With r²SCAN+rVV10, we obtain for C3S2Cl4 [P21/c] a volume of 22 A^3/atom.
Calculations on Mg1 Se3 Te2 Zn4 [Cm] with SevenNet-0 (machine-learned potential) yield a volume of 27 A^3/atom.
With r2SCAN, we obtain for intermetallic FeNi3Al [C2/m] a volume of 11 A^3/atom.
With r2SCAN, we obtain for Ca1 In1 S1 Se1 [R3m] a volume of 25 A^3/atom.
Calculations on Rb2NaGaI4 (rubidium sodium gallium iodide) [P2/m] (at a pressure of 2 GPa) with PET-MAD-S 1.6 (machine-learned potential) yield a volume of 37 A^3/atom.
Calculations on FeRh6Al [C2/m] with r2SCAN yield a volume of 14 A^3/atom.
Calculations on Li5MnCl8 (lithium manganese chloride) [Cmmm] with r²SCAN+U yield a volume of 19 A^3/atom.
Calculations on CaCuAgIn [F-43m] with r2SCAN yield a volume of 20 A^3/atom.
With CHGNet 0.3.0 (machine-learned potential), we obtain for BeP2 (beryllium phosphide) [P21/c] a volume of 16 A^3/atom.
With MACE-MPA-0 (machine-learned potential), we obtain for ErZrCo2 [Fm-3m] (-3% biaxial strain in the (110) plane) a volume of 17 A^3/atom.
Calculations on Al4 S3 Se3 [Cm] with HSE06+D3(BJ) yield a volume of 20 A^3/atom.
With vdW-DF3-opt2, we obtain for Ge1 La1 N1 Ni1 [P4/nmm] a volume of 16 A^3/atom.
With PBEsol, we obtain for intermetallic Au3Ag7 [C2/m] a volume of 17 A^3/atom.
With r2SCAN, we obtain for Ba3 In2 O4 S2 [I4/mmm] a volume of 20 A^3/atom.
With SevenNet-0 (machine-learned potential), we obtain for Ag1 F2 H1 [R-3m] a volume of 14 A^3/atom.
Calculations on Mg4 S10 Se1 Te1 [P-1] (at a pressure of 1 GPa) with PBEsol yield a volume of 20 A^3/atom.
Calculations on Ni3PtSi4 (nickel platinum silicide) [Pm] with PBEsol yield a volume of 13 A^3/atom.
With optB88-vdW, we obtain for B1 Ga3 In2 P6 [Pmm2] a volume of 21 A^3/atom.
With r²SCAN+rVV10, we obtain for Sr4Ta2O9 [P63/m] a volume of 15 A^3/atom.
Calculations on CaMg2Sb2 (calcium magnesium antimonide) [P-3m1] (at a pressure of 2 GPa) with PBEsol yield a volume of 27 A^3/atom. Experimentally, CaMg2Sb2 (P-3m1) at ambient pressure has a volume of 28.51 Å³/atom (diffraction).
Calculations on intermetallic CaMg2Zn [P4/nmm] with r2SCAN yield a volume of 24 A^3/atom.
With r2SCAN, we obtain for RbRu2F6 (rubidium ruthenium fluoride) [R-3m] a volume of 16 A^3/atom.
Calculations on O3 Se1 Sn1 Sr2 [Ama2] with MACE-MPA-0 (machine-learned potential) yield a volume of 21 A^3/atom.
Calculations on VWMoMn [F-43m] with r2SCAN yield a volume of 14 A^3/atom.
With r²SCAN-L, we obtain for InBi [P4/nmm] (+1.6% biaxial strain in the (001) plane) a volume of 32 A^3/atom. As measured, unstrained InBi (P4/nmm) has a volume of 29.88 Å³/atom (diffraction).
Calculations on Hg5ZnSTe5 [P3m1] with LDA yield a volume of 31 A^3/atom.
Calculations on Sr2In2Bi2As (strontium indium bismuth arsenide) [C2/m] with r²SCAN+rVV10 yield a volume of 31 A^3/atom.
Calculations on TaB (tantalum boride) [Pnma] with r2SCAN yield a volume of 11 A^3/atom. Experiment gives TaB (Cmcm) a volume of 11.21 Å³/atom (diffraction).
Calculations on intermetallic La5AlSn2 [I4/mcm] with r2SCAN yield a volume of 33 A^3/atom.
With r²SCAN+rVV10, we obtain for LiTl2AuTe2 (lithium thallium gold telluride) [Ibam] a volume of 28 A^3/atom.
Calculations on Na2Pb3S4 (sodium lead sulfide) [C2/m] with r²SCAN+rVV10 yield a volume of 27 A^3/atom.
With rVV10, we obtain for Sb3AlSe2S2Te2 [Cm] a volume of 29 A^3/atom.